Compound  Space group  Theory  Remark  Volume [Å^3/atom]  observed
CB4Cl6O  R3m, #160  HSE06+D3  -  23  volume = 22.69 Å³/atom (292 K, diffraction)
Ba2SSe  P4/mmm  OFR2  -  34  -
TlCu3S3  Pm-3n, #223  r2SCAN meta-GGA  -  19  -
Ba7Ti2Nb4O21  R-3m, #166  r2SCAN meta-GGA  -  14  -
Mo2NiPt  Pmm2, #25  SevenNet-0 (machine-learned potential)  -  15  -
CsPbI2Br  Pnma, #62  r2SCAN+D4  -  45  CsPbI2Br (P21/m): volume = 48.16 Å³/atom (295 K, diffraction)
YMnSi  P4/nmm  r2SCAN meta-GGA  -  19  -
Ba2MgP2  Cmc2_1, #36  r2SCAN meta-GGA  -  31  -
Be2Si2As3P  C2, #5  r2SCAN meta-GGA  -  18  -
La11Ni4Si6  C2/m, #12  r2SCAN meta-GGA  -  26  -
Hf4RuCo  I422, #97  PET-OMat-S (machine-learned potential)  -  19  -
Cd2Y6Ga3Si  I4mm, #107  SevenNet-l3i5 (machine-learned potential)  -  24  -
Ag4FeF8  C2/m, #12  r2SCAN+U  -  17  -
Mg6S3SeTe2  Cm, #8  DFT (PBEsol)  -  26  -
Ca3GaN  Pm-3m, #221  rev-vdW-DF2  -  23  -
Zr2AuAl3  R-3m, #166  DFT (PBEsol)  -  17  -
NbW3Se5Te3  P3m1  rVV10  -  24  -
Sc2CoNiZn2  Pmna  PET-OMat-S (machine-learned potential)  -  15  -
TiZnGaAl  Pmmm, #47  r2SCAN meta-GGA  -  15  -
Mn2Bi  P4/nmm, #129  SevenNet-l3i5 (machine-learned potential)  not the ground state  19  -
Mn3Ir  P6_3/mmc, #194  r2SCAN meta-GGA  -  14  -
Ge2BAs  I-42d, #122  r2SCAN meta-GGA  -  18  -
CrNi15Si24  P3m1  r2SCAN meta-GGA  -  13  -
Ta4Ti2C3  P31m  DFT (PBEsol)  -  13  -